When AlCu (body-centered orthorhombic) is measured, the band gap is 0 eV (metallic, no gap). We ran optB86b-vdW on AlCu (space group P3m1, #156) and found that its theoretical electronic band gap is 0.00 eV.

We ran HSE06 hybrid DFT on GeSSe (space group P3m1) (-0.5% uniaxial strain along [0001]) and found that its theoretical electronic band gap is 0.68 eV.

In experiments on CuYTe2 (low-temperature trigonal, P-3m1), the band gap is 0.6 eV (ceramic). We ran r2SCAN+D4 on CuYTe2 (space group P2_1/m, #11) and found that its theoretical electronic band gap is 0.67 eV.

We ran HSE06 hybrid DFT on HoSeF (space group Pnma, #62) (remark: 4f levels left out) and found that its theoretical electronic band gap is 3.80 eV.

Measurements on unstrained CdTe (zinc blende, F-43m) find a band gap of 1.5 eV. When zinc-blende CdTe (space group F-43m) (-2.4% biaxial strain in the (001) plane) is calculated with PBE0, the theoretical electronic band gap is 2.12 eV.

When SrAlGeH (space group P3m1) (+2% biaxial strain in the (0001) plane, other dimensions held) is calculated with HSE06@PBE, the theoretical electronic band gap is 1.02 eV.

We ran HSE06 hybrid DFT on RbGaSiF6 (space group F-43m) and found that its theoretical electronic band gap is 6.55 eV.

We ran r2SCAN meta-GGA on BePd3Sr (space group Pm-3m, #221) and found that its theoretical electronic band gap is 0.00 eV.